First-principles data

We ran PBEsol on potassium lithium rhodium fluoride (K2LiRhF6) (space group Fm-3m, No. 225) and found that its average volume per atom is 12.9 Å³ per atom.
When the Ir-Sn compound IrSn4 (space group P4/nbm, No. 125) is calculated with vdW-DF2, the average volume per atom is 27.6 Å³ per atom. As measured, IrSn4 (I41/acd) has a volume of 22.66 Å³/atom (diffraction).
When magnesium bismuth oxide (MgBiO3) (space group R-3, No. 148) is calculated with MACE-MPA-0 (machine-learned potential), the average volume per atom is 13.9 Å³ per atom.
When GaAlP2 (space group P-4m2) (at 6 GPa) is calculated with PBEsol, the average volume per atom is 19.1 Å³ per atom.